Simulation summary

HfO₂ containing an isolated tantalum atom at chemical potential Δμ(O) = −4 eV
functional: VASP (HSE06 single points, Freysoldt)
depth of the first electron: 1.18 eV
optical depth of the first electron: 1.81 eV
binding energy: 0.000 eV

KAs₃O₄Cl₂ (P1)
functional: r²SCANh
energy of formation: -1.37 eV/atom

Sc₂InH₂ (I4/mmm)
functional: r²SCAN
density: 4.86 g/cm³
energy above competing phases: -29 meV/atom
cohesive energy: 3.72 eV/atom
states at Fermi level: 0.28 per eV per atom

Li3WO3F3 (Cm)
functional: r²SCAN
net moment: 0.00 μB/atom

LuYF6 (P-6m2)
functional: r²SCAN
net moment: 0.00 μB/atom

BaZnGe (P4/nmm)
functional: r²SCAN
volume: 26.5 Å³/atom
measured: BaZnGe (P63/mmc): volume = 27.68 Å³/atom (diffraction)

omega-phase Ti, pressurized to 12 GPa
functional: PET-OMat-S (machine-learned potential)
volume: 15.6 Å³/atom
measured: Ti (P63/mmc) at ambient pressure: volume = 17.66 Å³/atom (diffraction)

GaSe, two-dimensional structure, two monolayers stacked with a 180° twist, selenium above gallium
functional: vdW-DF-cx
binding energy of the two layers: 0.280 J/m²

half-Heusler TiNiGe
functional: GGA-PBE
volume: 15.2 Å³/atom

LuHfTaO₆ (Cc)
functional: GW (G0W0@r²SCAN)
computed band gap: 5.99 eV

Cd₂At₂IO₉(IO₃) (P2₁)
functional: r²SCAN+D4
lowest optical vibration at Γ: 39 cm⁻¹
highest vibration at Γ, with the longitudinal shift: 790 cm⁻¹
least principal static permittivity: 13.47

A15 Nb₃Sb
functional: r²SCAN
density: 9.03 g/cm³
energy above competing phases: -140 meV/atom
cohesive energy: 5.82 eV/atom
states at Fermi level: 0.33 per eV per atom
measured: density = 8.83 g/cm³ (β-W)